First-principles data

compound, symmetry, case, theory, result, observed
CaPd2Ge2, "I4/mmm, no. 139", -, GGA-PBEsol, lowest Γ-point phonon frequency excluding acoustic modes (imaginary reported as negative) 78.03 cm^-1; average linear thermal expansion coefficient at 300 K 15.56 ppm/K; average Grüneisen parameter at 300 K 2.081; isobaric heat capacity at 300 K 124.50 J/(mol K); third-law entropy at 298.15 K 187.15 J/(mol K), "heat capacity = 123 J/(mol K) (ThCr2Si2-type tetragonal, single crystal, 300 K, relaxation calorimetry)"
C14 ZrOs2, -, -, PET-OMAD-S (machine-learned potential), lowest Γ-point phonon frequency excluding acoustic modes (imaginary reported as negative) 55.42 cm^-1; average linear thermal expansion coefficient at 300 K 6.083 ppm/K; average Grüneisen parameter at 300 K 1.982; isobaric heat capacity at 300 K 72.66 J/(mol K); third-law entropy at 298.15 K 112.20 J/(mol K), -
InF3, R-3c, -, GGA-PBEsol, lowest Γ-point phonon frequency excluding acoustic modes (imaginary reported as negative) 109.9 cm^-1; average linear thermal expansion coefficient at 300 K 26.63 ppm/K; linear thermal expansivity normal to the c-axis at 300 K 43.96 ppm/K; αc at 300 K -8.040 ppm/K; average Grüneisen parameter at 300 K 0.470; isobaric heat capacity at 300 K 86.68 J/(mol K), heat capacity = 92 J/(mol K) (298 K)
ScB2C2, "P4/mbm, no. 127", -, PET-OMAD-S (machine-learned potential), lowest Γ-point phonon frequency excluding acoustic modes (imaginary reported as negative) 167.6 cm^-1; average linear thermal expansion coefficient at 300 K 6.414 ppm/K; average Grüneisen parameter at 300 K 1.139; isobaric heat capacity at 300 K 71.95 J/(mol K); third-law entropy at 298.15 K 59.30 J/(mol K), -
NbIrCo2, P4/mmm, -, GGA-PBEsol, lowest Γ-point phonon frequency excluding acoustic modes (imaginary reported as negative) 150.4 cm^-1; average linear thermal expansion coefficient at 300 K 7.302 ppm/K; average Grüneisen parameter at 300 K 2.022; isobaric heat capacity at 300 K 96.36 J/(mol K); third-law entropy at 298.15 K 118.04 J/(mol K), -
BAlSb2, "R3m, no. 160", -, PET-OMAD-S (machine-learned potential), lowest Γ-point phonon frequency excluding acoustic modes (imaginary reported as negative) 68.67 cm^-1; average linear thermal expansion coefficient at 300 K 3.682 ppm/K; linear thermal expansivity normal to the c-axis at 300 K -4.320 ppm/K; αc at 300 K 19.69 ppm/K; average Grüneisen parameter at 300 K 0.462; isobaric heat capacity at 300 K 85.72 J/(mol K), -
Al2PN, R3m, -, PET-OMAD-S (machine-learned potential), lowest Γ-point phonon frequency excluding acoustic modes (imaginary reported as negative) 163.3 cm^-1; average linear thermal expansion coefficient at 300 K 6.199 ppm/K; linear thermal expansivity normal to the c-axis at 300 K 8.665 ppm/K; αc at 300 K 1.267 ppm/K; average Grüneisen parameter at 300 K 1.003; isobaric heat capacity at 300 K 76.20 J/(mol K), -
PbSnTe2, R-3m, -, PET-OMAD-S (machine-learned potential), lowest Γ-point phonon frequency excluding acoustic modes (imaginary reported as negative) 35.60 cm^-1; average linear thermal expansion coefficient at 300 K 32.37 ppm/K; linear thermal expansivity normal to the c-axis at 300 K -1.330 ppm/K; αc at 300 K 99.78 ppm/K; average Grüneisen parameter at 300 K 3.024; isobaric heat capacity at 300 K 107.32 J/(mol K), -
matlockite-type BaFCl, P4/nmm, at 6 GPa, GGA-PBEsol, lowest Γ-point phonon frequency excluding acoustic modes (imaginary reported as negative) 84.18 cm^-1; average linear thermal expansion coefficient at 300 K 12.69 ppm/K; average Grüneisen parameter at 300 K 1.548; isobaric heat capacity at 300 K 70.77 J/(mol K); third-law entropy at 298.15 K 95.34 J/(mol K), -
nordenskiöldine (CaB2SnO6), -, -, PET-OMAD-S (machine-learned potential), lowest Γ-point phonon frequency excluding acoustic modes (imaginary reported as negative) 163.0 cm^-1; average linear thermal expansion coefficient at 300 K 6.332 ppm/K; average Grüneisen parameter at 300 K 0.904; isobaric heat capacity at 300 K 162.1 J/(mol K); third-law entropy at 298.15 K 154.8 J/(mol K), -
TlBiS2, R-3m, at 4 GPa, PET-OMAD-S (machine-learned potential), lowest Γ-point phonon frequency excluding acoustic modes (imaginary reported as negative) 54.35 cm^-1; average linear thermal expansion coefficient at 300 K 14.64 ppm/K; average Grüneisen parameter at 300 K 1.676; isobaric heat capacity at 300 K 97.72 J/(mol K); third-law entropy at 298.15 K 168.08 J/(mol K), -
L11 NiCu, "R-3m, no. 166", -, GGA-PBEsol, lowest Γ-point phonon frequency excluding acoustic modes (imaginary reported as negative) 136.7 cm^-1; average linear thermal expansion coefficient at 300 K 11.74 ppm/K; linear thermal expansivity normal to the c-axis at 300 K 10.89 ppm/K; αc at 300 K 13.45 ppm/K; average Grüneisen parameter at 300 K 1.924; isobaric heat capacity at 300 K 48.24 J/(mol K), "Cu0.5Ni0.5 (alloy, Fm-3m): heat capacity = 24 J/(mol K) (nominal 50/50 alloy)"
TiCu2Al, Fm-3m, at 8 GPa, PET-OMAD-S (machine-learned potential), lowest Γ-point phonon frequency excluding acoustic modes (imaginary reported as negative) 151.3 cm^-1; average linear thermal expansion coefficient at 300 K 11.15 ppm/K; average Grüneisen parameter at 300 K 1.867; isobaric heat capacity at 300 K 92.40 J/(mol K); third-law entropy at 298.15 K 115.04 J/(mol K), -
ordered Si0.5Sn0.5, "P3m1, no. 156", -, PET-OMAD-S (machine-learned potential), lowest Γ-point phonon frequency excluding acoustic modes (imaginary reported as negative) 41.63 cm^-1; average linear thermal expansion coefficient at 300 K 4.213 ppm/K; linear thermal expansivity normal to the c-axis at 300 K 2.998 ppm/K; αc at 300 K 6.644 ppm/K; average Grüneisen parameter at 300 K 0.523; isobaric heat capacity at 300 K 22.49 J/(mol K), -
TaRuN, "P4/nmm, no. 129", -, GGA-PBEsol, lowest Γ-point phonon frequency excluding acoustic modes (imaginary reported as negative) 70.08 cm^-1; average linear thermal expansion coefficient at 300 K 6.696 ppm/K; average Grüneisen parameter at 300 K 2.152; isobaric heat capacity at 300 K 64.02 J/(mol K); third-law entropy at 298.15 K 81.03 J/(mol K), -
GaAl2P2As, "I-4m2, no. 119", -, GGA-PBEsol, lowest Γ-point phonon frequency excluding acoustic modes (imaginary reported as negative) 90.62 cm^-1; average linear thermal expansion coefficient at 300 K 3.896 ppm/K; average Grüneisen parameter at 300 K 0.558; isobaric heat capacity at 300 K 129.42 J/(mol K); third-law entropy at 298.15 K 150.84 J/(mol K), -
copper disulfide (CuS2), "Pnnm, no. 58", -, GGA-PBEsol, lowest Γ-point phonon frequency excluding acoustic modes (imaginary reported as negative) 84.49 cm^-1; average linear thermal expansion coefficient at 300 K 13.17 ppm/K; average Grüneisen parameter at 300 K 1.540; isobaric heat capacity at 300 K 69.81 J/(mol K); third-law entropy at 298.15 K 89.04 J/(mol K), -
tetragonal titanium hydride (TiH2), -, -, GGA-PBEsol, lowest Γ-point phonon frequency excluding acoustic modes (imaginary reported as negative) 1145 cm^-1; average linear thermal expansion coefficient at 300 K 5.467 ppm/K; average Grüneisen parameter at 300 K 1.116; isobaric heat capacity at 300 K 27.777 J/(mol K); third-law entropy at 298.15 K 27.042 J/(mol K), "heat capacity = 30.12 J/(mol K) (295 K, quoted literature value), standard entropy = 29.7 J/(mol K) (298.15 K); TiH2 (Fm-3m): linear thermal expansion coefficient = 12.53 10⁻⁶/K (powder, 303 to 673 K, in-situ EXAFS)"
LaZn5, "P6/mmm, no. 191", -, GGA-PBEsol, lowest Γ-point phonon frequency excluding acoustic modes (imaginary reported as negative) 83.16 cm^-1; average linear thermal expansion coefficient at 300 K 17.85 ppm/K; average Grüneisen parameter at 300 K 1.928; isobaric heat capacity at 300 K 150.66 J/(mol K); third-law entropy at 298.15 K 235.62 J/(mol K), -
TaPd2, Immm, -, GGA-PBEsol, lowest Γ-point phonon frequency excluding acoustic modes (imaginary reported as negative) 122.0 cm^-1; average linear thermal expansion coefficient at 300 K 8.561 ppm/K; average Grüneisen parameter at 300 K 2.252; isobaric heat capacity at 300 K 74.22 J/(mol K); third-law entropy at 298.15 K 108.63 J/(mol K), -
HfAu2Zn, "Fm-3m, no. 225", -, GGA-PBEsol, lowest Γ-point phonon frequency excluding acoustic modes (imaginary reported as negative) 86.77 cm^-1; average linear thermal expansion coefficient at 300 K 11.59 ppm/K; average Grüneisen parameter at 300 K 2.307; isobaric heat capacity at 300 K 101.16 J/(mol K); third-law entropy at 298.15 K 191.80 J/(mol K), -
ScAgO2, "P63/mmc, no. 194", -, GGA-PBEsol, lowest Γ-point phonon frequency excluding acoustic modes (imaginary reported as negative) 42.77 cm^-1; average linear thermal expansion coefficient at 300 K 6.404 ppm/K; linear thermal expansivity normal to the c-axis at 300 K 9.886 ppm/K; average Grüneisen parameter at 300 K 1.032; isobaric heat capacity at 300 K 81.00 J/(mol K); third-law entropy at 298.15 K 95.48 J/(mol K), -
scheelite-type calcium molybdate (CaMoO4), -, -, GGA-PBEsol, lowest Γ-point phonon frequency excluding acoustic modes (imaginary reported as negative) 103.1 cm^-1; average linear thermal expansion coefficient at 300 K 12.48 ppm/K; average Grüneisen parameter at 300 K 1.246; isobaric heat capacity at 300 K 115.08 J/(mol K); third-law entropy at 298.15 K 123.12 J/(mol K), "linear thermal expansion coefficient = 15.9 10⁻⁶/K (scheelite, polycrystal, 298 to 1123 K, dilatometry), Grüneisen parameter = 0.884 (293 K, Hill average from single-crystal elastic constants), heat capacity = 114.3 J/(mol K) (298.15 K, low-temperature calorimetry), standard entropy = 29.3 cal/(mol K) (298 K)"
L12 YPd3, "Pm-3m, no. 221", -, PET-OMAD-S (machine-learned potential), lowest Γ-point phonon frequency excluding acoustic modes (imaginary reported as negative) 126.5 cm^-1; average linear thermal expansion coefficient at 300 K 12.94 ppm/K; average Grüneisen parameter at 300 K 2.212; isobaric heat capacity at 300 K 98.80 J/(mol K); third-law entropy at 298.15 K 152.68 J/(mol K), -
silver bismuth sulfide (AgBiS2), "R-3m, no. 166", -, PET-OMAD-S (machine-learned potential), lowest Γ-point phonon frequency excluding acoustic modes (imaginary reported as negative) 68.69 cm^-1; average linear thermal expansion coefficient at 300 K 23.47 ppm/K; average Grüneisen parameter at 300 K 2.488; isobaric heat capacity at 300 K 101.24 J/(mol K); third-law entropy at 298.15 K 170.64 J/(mol K), "AgBiS2 (phase not stated): standard entropy = 166.3 J/(mol K) (298 K, EMF)"
KCdSb, P4/nmm, -, GGA-PBEsol, lowest Γ-point phonon frequency excluding acoustic modes (imaginary reported as negative) 37.28 cm^-1; average linear thermal expansion coefficient at 300 K 24.19 ppm/K; linear thermal expansivity normal to the c-axis at 300 K 23.02 ppm/K; αc at 300 K 26.55 ppm/K; average Grüneisen parameter at 300 K 1.381; isobaric heat capacity at 300 K 75.63 J/(mol K), -
Ga2BAs2Sb, "I-4m2, no. 119", -, PET-OMAD-S (machine-learned potential), lowest Γ-point phonon frequency excluding acoustic modes (imaginary reported as negative) 63.04 cm^-1; average linear thermal expansion coefficient at 300 K 6.791 ppm/K; average Grüneisen parameter at 300 K 0.860; isobaric heat capacity at 300 K 134.22 J/(mol K); third-law entropy at 298.15 K 182.28 J/(mol K), -
Hf2TiN3, I4/mmm, -, GGA-PBEsol, lowest Γ-point phonon frequency excluding acoustic modes (imaginary reported as negative) 125.2 cm^-1; average linear thermal expansion coefficient at 300 K 5.964 ppm/K; average Grüneisen parameter at 300 K 1.700; isobaric heat capacity at 300 K 117.90 J/(mol K); third-law entropy at 298.15 K 120.96 J/(mol K), -
Ga2NAs, "P-4m2, no. 115", -, PET-OMAD-S (machine-learned potential), lowest Γ-point phonon frequency excluding acoustic modes (imaginary reported as negative) 109.3 cm^-1; average linear thermal expansion coefficient at 300 K 9.437 ppm/K; linear thermal expansivity normal to the c-axis at 300 K -5.610 ppm/K; αc at 300 K 39.53 ppm/K; average Grüneisen parameter at 300 K 1.355; isobaric heat capacity at 300 K 87.00 J/(mol K), -
γ''-NbNi3, -, -, GGA-PBEsol, lowest Γ-point phonon frequency excluding acoustic modes (imaginary reported as negative) 181.1 cm^-1; average linear thermal expansion coefficient at 300 K 9.006 ppm/K; linear thermal expansivity normal to the c-axis at 300 K 7.841 ppm/K; αc at 300 K 11.34 ppm/K; average Grüneisen parameter at 300 K 1.925; isobaric heat capacity at 300 K 95.28 J/(mol K), -
Hf3Ge, "Pm-3n, no. 223", -, PET-OMAD-S (machine-learned potential), lowest Γ-point phonon frequency excluding acoustic modes (imaginary reported as negative) 68.34 cm^-1; average linear thermal expansion coefficient at 300 K 9.363 ppm/K; average Grüneisen parameter at 300 K 1.506; isobaric heat capacity at 300 K 98.52 J/(mol K); third-law entropy at 298.15 K 170.68 J/(mol K), -
TaNbB2, P4/mmm, -, GGA-PBEsol, lowest Γ-point phonon frequency excluding acoustic modes (imaginary reported as negative) 184.0 cm^-1; average linear thermal expansion coefficient at 300 K 4.531 ppm/K; linear thermal expansivity normal to the c-axis at 300 K 4.534 ppm/K; αc at 300 K 4.525 ppm/K; average Grüneisen parameter at 300 K 1.404; isobaric heat capacity at 300 K 72.44 J/(mol K), -